the Sc-Hf-Zn compound Sc₂HfZn₂ (Cmcm) was studied in r²SCAN, where its absorption of a small sphere in water (400 to 700 nm) equals 16 μm²/μm³ and its absorption of a small sphere in water (700 to 1350 nm) equals 5.4 μm²/μm³.
Within HSE06, a vacancy on the sulfur sublattice in tin disulfide (R3̄m) (Wyck. 6c, x/a = 0, y/b = 0, z/c = 0.14) (remark: further charges may be stable) is found to have a transition level above valence band (+2/+1) of 1.28 eV, a transition level below conduction band (+2/+1) of 0.99 eV, a transition level above valence band (+1/0) of 1.34 eV and a transition level below conduction band (+1/0) of 0.92 eV.
the beta-Ta₃Ge (110) surface (Ta-terminated, with Ta and TaGe beneath) was studied in r²SCAN, where its outer atoms move out from slab middle (Ta) equals -0.34 Å.
the hafnium zirconium oxide Hf₂ZrO₃ (P6̄2m) was studied in r²SCAN, where its magnetic moment equals 0.00 μB/atom.
Within r²SCAN, the yttrium copper silicide YCuSi (P6₃/mmc) is found to have a plasma frequency of 2.85 eV, a rms Fermi velocity of 3.62 ×10⁵ m/s, a resistivity times mean free path of 27.0 ×10⁻¹⁶ Ω m², a lowest plasma frequency of 2.12 eV, a highest plasma frequency of 3.16 eV and a resistivity times mean free path along best axis of 24.6 ×10⁻¹⁶ Ω m².
the Mg-In-Ga compound Mg₂In₃Ga₄ (P1̄) was studied in r²SCAN, where its formation energy equals -0.02 eV/atom.
the Cr-Ru-Ir compound CrRu₂Ir (Cmcm) was studied in r²SCAN, where its formation energy equals -0.10 eV/atom.
the Fe-Ti-Al compound Fe₂TiAl (Fm3̄m) was studied in r²SCAN, where its magnetic moment equals 0.29 μB/atom. Experiment gives Fe2TiAl (phase not stated) a saturation moment per atom of 0.0275 μB (4.2 K).
Within r2SCAN+U, the magnesium iron indium oxide MgFeInO₄ (Imma) is found to have a Neel temperature of 23 K, a mean field temperature of 42 K, a Curie Weiss temperature of -112 K, a magnon bandwidth of 7.5 meV and a fastest magnon speed of 3.5 km/s.
the Sc-Pd-Sn compound Sc₂Pd₄Sn₃ (P3̄m1) was studied in r²SCAN, where its field gradient Vzz (Sc) equals 0.34 ×10²¹ V/m², its field gradient's asymmetry (Sc) equals 0.00, its quadrupole coupling size (Sc) equals 1.81 MHz and its highest NQR line (Sc) equals 0.387 MHz.
Within r²SCAN, Li3Ti3Ir3SnSi2 (Imm2) (+2.25% biaxial strain in the (100) plane) (remark: without LO-TO splitting) is found to have a highest zone-center phonon of 481 cm-1.
Within r2SCAN+U, CuCr₂O₄H (P6̄m2) is found to have an electrons per atom (filled shells, H 1s) of 0.4 and a band centre from the valence band top (filled shells, H 1s) of -8.09 eV.
ordered Sn₀.₂₅Ge₀.₅Si₀.₂₅Se₂ (P4̄) was studied in r²SCAN, where its formation energy equals -0.38 eV/atom.
Within r2SCAN+rVV10, Fr₂NbBr₅Cl (I4mm) is found to have a sizes of spin moments (with spin-orbit coupling, Nb) of 0.62 μB.
Within N12, the Ir-Pt compound IrPt₄ (I4/m) is found to have a formation energy of 0.05 eV/atom.
antimony(III) oxyfluoride (P2₁) was studied in rVV10, where its volume equals 16.2 Å³/atom. When SbOF (Pnma) is measured, the volume is 16.62 Å³/atom (diffraction).